- ilmenite MgTiO3: a learned potential, quasi-harmonic to first order, on a structure that the potential relaxed and DFT didn't αL (directional avg., 300 K, ML potential) 8.0 ppm/K, mean linear thermal expansion coefficient from 300 to 1000 K predicted by a machine-learning potential 9.8 ppm/K, thermodynamic Grüneisen parameter at 300 K computed with a machine-learned interatomic potential 1.42, thermal pressure coefficient at 300 K from a machine-learning potential 4.17 MPa/K, αa(300 K) from a machine-learned interatomic potential 6.8 ppm/K, b-axis CTE at 300 K (ML potential) 6.8 ppm/K [experiment: linear thermal expansion coefficient 9.2 10⁻⁶/K (313 to 673 K, commercial dielectric ceramic grade), linear thermal expansion coefficient 7.9 10⁻⁶/K (powder, in the basal plane, 298 to 473 K, high-temperature XRD)]